Compound, Symmetry, measured, Theory, Remark, Result
MnScF6, P4/m, -, r²SCAN+U, -, highest magnetic moment on any atom 3.29 μ_B; μ_0M_s 0.00 T; energy advantage of parallel spin alignment over the best alternative arrangement -54 meV per magnetic atom
Cr3WO8, Immm, -, r²SCAN+U, -, highest magnetic moment on any atom 2.29 μ_B; μ_0M_s 0.76 T; modulus of the electron spin polarization P(E_F) 100 %; energy advantage of parallel spin alignment over the best alternative arrangement 4.8 meV per magnetic atom
Li2Cu2GeO5, C2, -, r2SCAN, -, highest magnetic moment on any atom 0.62 μ_B; μ_0M_s 0.00 T; energy advantage of parallel spin alignment over the best alternative arrangement -3 meV per magnetic atom
ThMn2Si2, I4/mmm, "ordered moment = 1.75 μB (tetragonal, for Mn)", r2SCAN, -, highest magnetic moment on any atom 3.35 μ_B; μ_0M_s 0.00 T; modulus of the electron spin polarization P(E_F) 0.0 %; energy advantage of parallel spin alignment over the best alternative arrangement -106 meV per magnetic atom
KCoPdF6, P2/m, -, r²SCAN+U, -, highest magnetic moment on any atom 2.59 μ_B; μ_0M_s 0.00 T; energy advantage of parallel spin alignment over the best alternative arrangement -65 meV per magnetic atom
Mn2Ni2Be, P4/mmm, -, r²SCAN+rVV10, -, highest magnetic moment on any atom 3.55 μ_B; μ_0M_s 0.00 T; modulus of the electron spin polarization P(E_F) 0.0 %; energy advantage of parallel spin alignment over the best alternative arrangement -235 meV per magnetic atom
YMn4Sn2, P4_2/mnm, -, r2SCAN, -, highest magnetic moment on any atom 3.92 μ_B; μ_0M_s 0.00 T; modulus of the electron spin polarization P(E_F) 0.0 %; energy advantage of parallel spin alignment over the best alternative arrangement -103 meV per magnetic atom
Gd2Pb, P6_3/mmc, -, r2SCAN, -, highest magnetic moment on any atom 7.76 μ_B; μ_0M_s 2.13 T; modulus of the electron spin polarization P(E_F) 92 %; energy advantage of parallel spin alignment over the best alternative arrangement 94 meV per magnetic atom
FeNbMoO7, P63, -, r2SCAN, -, highest magnetic moment on any atom 3.65 μ_B; μ_0M_s 0.00 T; energy advantage of parallel spin alignment over the best alternative arrangement -19 meV per magnetic atom
LiMnO2, Pmmn, "ordered moment = 3.69 μB (for Mn, at 11 K, by neutron diffraction, on a powder)", r2SCAN, -, highest magnetic moment on any atom 3.16 μ_B; μ_0M_s 0.00 T; energy advantage of parallel spin alignment over the best alternative arrangement -132 meV per magnetic atom
Na2MnSe4, I-42d, -, r2SCAN, -, highest magnetic moment on any atom 4.23 μ_B; μ_0M_s 0.00 T; energy advantage of parallel spin alignment over the best alternative arrangement -59 meV per magnetic atom
Ca2Fe2O5, Ima2, "Ca2Fe2O5 (Pnma): ordered moment = 4.5 μB (for Fe, 4.2 K)", PBE, -, highest magnetic moment on any atom 3.46 μ_B; μ_0M_s 0.00 T; energy advantage of parallel spin alignment over the best alternative arrangement -246 meV per magnetic atom
ScCo6SiP3, P-6m2, -, r2SCAN, -, highest magnetic moment on any atom 0.75 μ_B; μ_0M_s 0.00 T; modulus of the electron spin polarization P(E_F) 0.0 %; energy advantage of parallel spin alignment over the best alternative arrangement -2 meV per magnetic atom
CuMn(TeO3)2, P2_1/c, -, r2SCAN, -, highest magnetic moment on any atom 4.02 μ_B; μ_0M_s 0.00 T; energy advantage of parallel spin alignment over the best alternative arrangement -56 meV per magnetic atom
Ag2RuSbO6, Pm, -, r2SCAN, -, highest magnetic moment on any atom 1.40 μ_B; μ_0M_s 0.13 T; energy advantage of parallel spin alignment over the best alternative arrangement -48 meV per magnetic atom
BaN, C2/m, -, r2SCAN, the magnetic order is undecided, highest magnetic moment on any atom 0.09 μ_B; μ_0M_s 0.05 T; modulus of the electron spin polarization P(E_F) 20 %; energy advantage of parallel spin alignment over the best alternative arrangement 1 meV per magnetic atom
LiVO2, C2/m, -, r2SCAN, -, highest magnetic moment on any atom 1.41 μ_B; μ_0M_s 0.00 T
LiCo3CrO5, C2, -, r²SCAN+U, -, highest magnetic moment on any atom 2.60 μ_B; μ_0M_s 1.13 T; energy advantage of parallel spin alignment over the best alternative arrangement -17 meV per magnetic atom
NaCrI3, Pnma, -, r²SCAN+rVV10, -, highest magnetic moment on any atom 3.79 μ_B; μ_0M_s 0.30 T; modulus of the electron spin polarization P(E_F) 100 %; energy advantage of parallel spin alignment over the best alternative arrangement 30 meV per magnetic atom
Zr3Mn3C, Fd-3m, -, r2SCAN, -, highest magnetic moment on any atom 3.59 μ_B; μ_0M_s 0.24 T; modulus of the electron spin polarization P(E_F) 27 %
MgMnSe2, P-4m2, -, r2SCAN, -, highest magnetic moment on any atom 4.28 μ_B; μ_0M_s 0.00 T; energy advantage of parallel spin alignment over the best alternative arrangement -75 meV per magnetic atom
Cs3K4Pb8, R-3m, -, r2SCAN, -, highest magnetic moment on any atom 0.04 μ_B; μ_0M_s 0.01 T; modulus of the electron spin polarization P(E_F) 23 %
CaCrC2, P6_3/mmc, -, PBE, -, highest magnetic moment on any atom 0.85 μ_B; μ_0M_s 0.00 T; modulus of the electron spin polarization P(E_F) 0.0 %; energy advantage of parallel spin alignment over the best alternative arrangement -34 meV per magnetic atom
Na2MnFeO4, P2/m, -, r²SCAN+U, -, highest magnetic moment on any atom 3.97 μ_B; μ_0M_s 0.00 T; energy advantage of parallel spin alignment over the best alternative arrangement -14 meV per magnetic atom
Co3O4, Fd-3m, "ordered moment = 3.26 μB (spinel, for Co, 4.2 K, Co2+ on tetrahedral A sites)", r²SCAN+U, -, highest magnetic moment on any atom 2.45 μ_B; μ_0M_s 0.00 T; energy advantage of parallel spin alignment over the best alternative arrangement -16.7 meV per magnetic atom
TiVO3, R3c, -, r2SCAN, -, highest magnetic moment on any atom 1.76 μ_B; μ_0M_s 0.00 T; energy advantage of parallel spin alignment over the best alternative arrangement -116.2 meV per magnetic atom
CaFe3C, Pm-3m, -, r2SCAN, -, highest magnetic moment on any atom 2.34 μ_B; μ_0M_s 0.00 T; modulus of the electron spin polarization P(E_F) 0.0 %; energy advantage of parallel spin alignment over the best alternative arrangement -23.2 meV per magnetic atom
KFe2O4, R-3, -, r2SCAN, -, highest magnetic moment on any atom 3.70 μ_B; μ_0M_s 0.10 T; modulus of the electron spin polarization P(E_F) 18 %; energy advantage of parallel spin alignment over the best alternative arrangement -263.6 meV per magnetic atom
ThFe2CAs, Cmcm, -, r2SCAN, -, highest magnetic moment on any atom 2.41 μ_B; μ_0M_s 0.00 T; modulus of the electron spin polarization P(E_F) 0.0 %; energy advantage of parallel spin alignment over the best alternative arrangement -131 meV per magnetic atom
NiRh3Pt, Cm, -, PBE, -, highest magnetic moment on any atom 0.37 μ_B; μ_0M_s 0.12 T; modulus of the electron spin polarization P(E_F) 1 %; energy advantage of parallel spin alignment over the best alternative arrangement 0.0 meV per magnetic atom
MnB4O7, F-43m, -, r2SCAN, -, highest magnetic moment on any atom 4.11 μ_B; μ_0M_s 0.00 T
CaMn4O8, Cm, -, r²SCAN+U, -, highest magnetic moment on any atom 4.15 μ_B; μ_0M_s 1.13 T